Simulation summary

## Er2UO6 (#71)
DFT (r2SCAN) results
atomic volume: 12.2 Å^3/atom

## Li3BeGeP3 (#8)
DFT (r2SCAN) results
atomic volume: 16.2 Å^3/atom

## Ca2SnPF3 (#164)
DFT (r2SCAN) results
atomic volume: 18.1 Å^3/atom

## Ta3V3C (#123)
DFT (r2SCAN) results
atomic volume: 14.4 Å^3/atom

## ordered Li2Ge1.5Si0.5O5 (#1)
DFT (r2SCAN) results
atomic volume: 12.4 Å^3/atom

## MgPb3Sn2S6 (#156), under biaxial strain of -1% in the (0001) plane
DFT (r2SCAN) results
atomic volume: 24.2 Å^3/atom

## CrMn4Ga (C2/m)
DFT (r2SCAN) results
atomic volume: 14.6 Å^3/atom

## CuGa2Te4 (#121), initially I-42m
DFT-PBEsol results
atomic volume: 28.1 Å^3/atom

## HfSnF6 (#12)
DFT (r2SCAN) results
atomic volume: 20.5 Å^3/atom

## Rb2Al2O(AsO4)2 (#2)
DFT (r2SCAN) results
atomic volume: 16.4 Å^3/atom

## tetragonal sodium tetrathioantimonate (#114)
PBE+D3 results
atomic volume: 22.1 Å^3/atom
measured: volume 23.39 Å³/atom (diffraction)

## AgPdF3 (P21/m)
DFT (r2SCAN) results
atomic volume: 14.1 Å^3/atom

## Pb4Cu2Se3S2 (C2/m)
DFT (r2SCAN) results
atomic volume: 25.4 Å^3/atom

## ordered Pd2In0.5Ga0.5Al2 (#12), under uniaxial strain of -1% in the [001] direction
CHGNet 0.3.0 (machine-learned potential) results
remark: doubtful: it relaxed to a cell whose proportions differ from the given one's by over 8%
atomic volume: 17.3 Å^3/atom

## Ru5Ni (#187), P = 20 GPa
r²SCAN-L results
atomic volume: 12.6 Å^3/atom

## ordered ZnGe0.5Si0.5N2 (#82)
DFT (r2SCAN) results
atomic volume: 10.8 Å^3/atom